orthorhombic KNaSe3 [Cmc2_1], (111) surface | r2SCAN meta-GGA (remark: may be polar) | γ_surf: 0.27 J/m^2
orthorhombic Ni3CrSe2S2 [Cmm2] | r2SCAN meta-GGA | Vzz at the S nucleus: -3.22 ×10²¹ V/m² | asymmetry parameter of the electric field gradient at S: 0.09 | magnitude of e²qQ/h at the S site: 5.41 MHz | highest NQR transition frequency for S: 2.71 MHz
orthorhombic Ag2PdO2 [Immm], -1% biaxial strain parallel to (010) | r²SCAN+rVV10 | cell volume per atom: 13.2 Å^3/atom [measured: unstrained Ag2PdO2 (Immm): volume = 13.56 Å³/atom (diffraction)]
trigonal EuAt2 [P-3m1] | r²SCAN+rVV10 | magnetic moment: 0.00 μ_B/atom
hexagonal Ba2Cu6As3 [P-62m] | r2SCAN meta-GGA | optical reflectivity R at 450 nm: 45 % | optical reflectivity R at 550 nm: 37 % | optical reflectivity R at 633 nm: 45 % | optical reflectivity R at 650 nm: 45 %
tetragonal VNi5Ga4 [P4/mmm] | r2SCAN meta-GGA | mean V Bader volume: 10.4 Å³ | mean Ni Bader volume: 12.4 Å³ | mean Ga Bader volume: 11.8 Å³
orthorhombic Pd2ZrGa [Pmmn] | r2SCAN meta-GGA | 4d-projected local density of states at the Fermi level per eV per palladium atom: 0.40 | 4d-projected local density of states at the Fermi level per eV per zirconium atom: 0.96 | 4s-projected local density of states at the Fermi level per eV per gallium atom: 0.039 | 4p-projected local density of states at the Fermi level per eV per gallium atom: 0.59
Ba2In3GaAl4 [P-4m2] | r2SCAN meta-GGA | volume-normalized absorption cross section of a small nanosphere in water (400–700 nm): 11 μm²/μm³ | volume-normalized absorption cross section of a small nanosphere in water (700–1350 nm): 4.8 μm²/μm³